Computed values

formula, space group, case, method, remark, result, expt.
orthorhombic PdTi2C, "Cmcm, orthorhombic", -, r²SCAN, -, ρλ along the worst axis 25.2 ×10⁻¹⁶ Ω m², -
rhombohedral CoFe3Si4, "R3, rhombohedral", -, r²SCAN, -, elastic modulus c15 1.0 GPa, -
cubic GdRbFr2F6, "Fm-3m, cubic", -, r²SCAN, -, mean Bader atomic volume of francium 42.9 Å3; mean Bader atomic volume of rubidium 24.2 Å3; mean Bader atomic volume of gadolinium 14.4 Å3; mean Bader atomic volume of fluorine 18.3 Å3, -
trigonal FeCdRbCsH6, "P3m1, trigonal", using the CsRbMgFeH6 cell parameters, PBEsol+DMFT, -, maximum long-time d-shell magnetic moment in the paramagnetic phase 0.032 μ_B; maximum instantaneous local moment of a d shell 1.319 μ_B, -
trigonal CdSb2, "P-3m1, trigonal", -, PBEsol+D3, -, V/N 26 Å³/atom, -
orthorhombic InAuBa2Te5, "Cmc2_1, orthorhombic", -, r2SCAN+rVV10, -, Vzz(In) 0.64 ×10²¹ V/m²; (Vxx − Vyy)/Vzz at the In site 0.95; In quadrupolar coupling magnitude 12.0 MHz; highest In NQR frequency 1.85 MHz, -
kappa-Ga2O3, -, -, HSE, -, ε∞ 3.71; refractive index 1.93; linear birefringence 0.028; below-gap reflectance 0.100; αel 5.75 Å³ per formula unit, "Ga2O3 (C2/m): electronic permittivity 3.72 (square of refractive index); Ga2O3 (Pna21): refractive index 1.94 (film, 185 nm, at 633 nm, spectroscopic ellipsometry)"
Zr2Ir, I4/mcm, -, LDA, doubtful: it includes the strain energy of another functional's geometry, formation energy from the elements -0.7 eV/atom, -
SrLaB12, P4/mmm, -, r²SCAN, -, formation energy from the elements -0.6 eV/atom, -
orthorhombic CrHf2N3, "Immm, orthorhombic", +1.5% equibiaxial strain in (001), AM05, -, density of states within about 0.2 eV of the Fermi energy 0.311 states/eV per atom; spin polarization near the Fermi level -20.94 %; maximum site-projected spin moment 2.451 μ_B, -
cubic BiCs3O3, "P2_13, cubic", -, r²SCAN, signs depend on the cell's orientation, second harmonic generation (SHG) coefficient d14 -0.19 pm/V, -
orthorhombic TiHfO4, "P2_12_12, orthorhombic", -, Boltzmann equation in r2SCAN, -, "ratio of coherence conductivity κc to total lattice thermal conductivity κL at room temperature (BTE with the r2SCAN functional) 11.00 %; κL anisotropy (max/min) at room temperature from the r²SCAN phonon BTE 1.85; lowest directional κL at room temperature (r2SCAN, phonon BTE) 3.41 W/m·K; average phonon broadening relative to mode frequency at room temperature from the BTE with the r2SCAN functional 3.30 %; orientationally averaged κ_lat at room temperature from r2SCAN 4.91 W/m·K", -
monoclinic FeMnSi2O6, "C2/c, monoclinic", temperature: 600 K, r2SCAN+U, -, "lattice contribution to the thermal conductivity parallel to a 2.0 W/m·K; b-axis lattice thermal conductivity 2.0 W/m·K; κL,c 4.0 W/m·K", -
Ta4FeCu, P4/mcc, -, r²SCAN, -, ρλ along the worst axis 25.8 ×10⁻¹⁶ Ω m², -
cubic Mn4NiCuSe8, "F-43m, cubic", -, r²SCAN, -, Cu magnetic moment -0.18 μ_B; Ni magnetic moment -1.08 μ_B; Mn magnetic moment 3.77 μ_B, -
Y5Sc, Cm, -, r²SCAN, -, d ln μ/d ln V of the magnetic moment μ 0.43; K 42.5 GPa, -